Computed values

[DFT-HSE06] In1 O4 Pr1 Sr1 (P2_12_12_1) (remark: 4f levels left out): theoretical band gap E_g = 4.26 eV
[DFT-HSE06] AgPF6 (silver hexafluorophosphate) (Fm-3m): theoretical band gap E_g = 5.42 eV
[DFT-r2SCAN] Au2 N1 Rh1 Sr6 (P2_1/c): theoretical band gap E_g = 0.00 eV
[DFT-r2SCAN] Ac1 O6 Rb3 Sb2 (P-3m1): theoretical band gap E_g = 3.41 eV
[r²SCAN+D3(BJ)] V4I5Br3 (Cm) (remark: not the ground state): theoretical band gap E_g = 1.96 eV
[PBEsol+DMFT] Mo1 Se2 Te6 V3 (P3m1): theoretical band gap E_g = 0.00 eV
[DFT-HSE06] K2 Na2 S1 Te1 (P4mm): theoretical band gap E_g = 2.85 eV
[DFT-HSE06] Cd1 Hg1 Mg4 S6 (P3m1): theoretical band gap E_g = 2.13 eV
[DFT-HSE06] LaVO4 (I41/a): theoretical band gap E_g = 4.68 eV; vs experiment: LaVO4 (monoclinic monazite, P21/c): band gap 3.5 eV (powder)
[DFT-r2SCAN] Ga2 La2 Y1 (C2/m): theoretical band gap E_g = 0.00 eV
[HSE12s] Mo2C (P-31m): theoretical band gap E_g = 0.00 eV; vs experiment: Mo2C (hexagonal, L'3 type, P63/mmc): band gap 0 eV (a metal, no gap)
[DFT-HSE06] C7H6ClNO3S (P2_1/c): theoretical band gap E_g = 2.93 eV
[DFT-PBE] Mn4 Nb2 O9 (P-3c1): theoretical band gap E_g = 1.42 eV
[DFT-HSE06] As1 F6 Rb2 Tl1 (R3): theoretical band gap E_g = 5.26 eV
[DFT-HSE06] CaN2 (calcium diazenide) (I4/mmm): theoretical band gap E_g = 0.84 eV
[DFT-HSE06] SrPo (strontium polonide) (Fm-3m): theoretical band gap E_g = 2.21 eV